Formula & Space group & Case & Functional & Result & lab value \\
\hline
Sr2AuGaS4 & Pmm2 & no spin & r2SCAN meta-GGA & theoretical least direct gap 2.19 eV & - \\
Gd(NO3)3 & P21/c & - & HSE06 hybrid DFT & theoretical least direct gap 5.34 eV & - \\
PaGeV2O8 & Cmm2 & - & HSE06 hybrid DFT & theoretical least direct gap 2.63 eV; theoretical band gap with spin-orbit coupling 1.99 eV & - \\
K3Sc3ZrS8 & R-3m & - & r2SCAN meta-GGA & theoretical least direct gap 1.84 eV & - \\
Na2Ag2CaCl6 & C2/m & - & r2SCAN+rVV10 & theoretical least direct gap 3.74 eV & - \\
BaNiTeO6 & P312 & - & HSE06 hybrid DFT & theoretical least direct gap 3.16 eV; theoretical band gap with spin-orbit coupling 3.12 eV & - \\
Lu3Bi5O12 & I-43m & - & HSE06 hybrid DFT & theoretical least direct gap 3.87 eV & - \\
Y2Ti2O7 & Cmc21 & - & HSE06 hybrid DFT & theoretical least direct gap 5.04 eV; theoretical band gap with spin-orbit coupling 4.97 eV & - \\
CuScSeS & C2/m & - & HSE06 hybrid DFT & theoretical least direct gap 1.77 eV; theoretical band gap with spin-orbit coupling 1.65 eV & - \\
KNbO3 & Pm-3m & - & DFT-LDA & theoretical least direct gap 2.19 eV & - \\
Na2AgUS4 & P2/m & - & HSE06 hybrid DFT & theoretical least direct gap 1.28 eV & - \\
Na2BeTiS4 & I-4 & - & HSE06 hybrid DFT & theoretical least direct gap 3.38 eV; theoretical band gap with spin-orbit coupling 3.26 eV & - \\
GdO2 & C2/m & - & HSE06 hybrid DFT & theoretical least direct gap 5.74 eV & - \\
Cs2LiTlCl6 & Fm-3m & - & HSE06 hybrid DFT & theoretical least direct gap 2.89 eV; theoretical band gap with spin-orbit coupling 2.87 eV; theoretical least direct gap with spin-orbit coupling 2.87 eV & - \\
YSAG (Y3Sc2Al3O12) & - & on the r2SCAN structure & HLE17 & theoretical least direct gap 5.20 eV & band gap 6.0 eV (garnet, 298 K) \\
OsTe2 & Pa-3 & - & HSEsol & theoretical least direct gap 0.59 eV & - \\
Sr3CaCl4F4 & P4mm & - & HSE06 hybrid DFT & theoretical least direct gap 7.15 eV; theoretical band gap with spin-orbit coupling 7.11 eV & - \\
TlCeNiF6 & P-31c & - & HSE06 hybrid DFT & theoretical least direct gap 4.42 eV & - \\
K3Mn(AsO4)2 & C2/m & - & HSE06 hybrid DFT & theoretical least direct gap 3.00 eV & - \\
fresnoite-type K2V3O8 & - & - & HSE06 hybrid DFT & theoretical least direct gap 2.88 eV & optical gap 0.5 eV (in the basal plane, ab-plane reflectance with Kramers-Kronig analysis) \\
LaCuS2 & P2_1/c & - & HSE06 hybrid DFT & theoretical least direct gap 2.19 eV; theoretical band gap with spin-orbit coupling 2.18 eV & - \\
CaB2H8 & C222 & - & HSE06 hybrid DFT & theoretical least direct gap 1.96 eV & - \\
CeHTe & P6_3/mmc & - & HSE06 hybrid DFT & theoretical least direct gap 2.58 eV & - \\
antifluorite K2O & Fm-3m & - & HSE06 hybrid DFT & theoretical least direct gap 3.60 eV & - \\
K2Ce2S5 & Cmce & - & r2SCAN+rVV10 & theoretical least direct gap 0.70 eV & - \\
K2O2 & Cmce & - & HSE06 hybrid DFT & theoretical least direct gap 4.07 eV & - \\
BaCaPI & R3m & - & HSE06 hybrid DFT & theoretical least direct gap 2.26 eV; theoretical band gap with spin-orbit coupling 2.09 eV; theoretical least direct gap with spin-orbit coupling 2.25 eV & - \\
Sr4Al6O12(SO4) & I-43m & - & HSE06 hybrid DFT & theoretical least direct gap 5.71 eV; theoretical band gap with spin-orbit coupling 5.71 eV & - \\
Sr2CaAl2As2P2 & C2/c & - & HSE06 hybrid DFT & theoretical least direct gap 1.95 eV & - \\
Al2SiS & I-42d & - & HSE06 hybrid DFT & theoretical least direct gap 2.14 eV & - \\
ReSiP & P3m1 & - & r2SCANh & theoretical least direct gap 0.47 eV; density 8.53 g/cm³; energy above competing phases 212 meV/atom & - \\
Ca3Co4O9 & P1 & - & HSE06 hybrid DFT & theoretical least direct gap 2.92 eV & - \\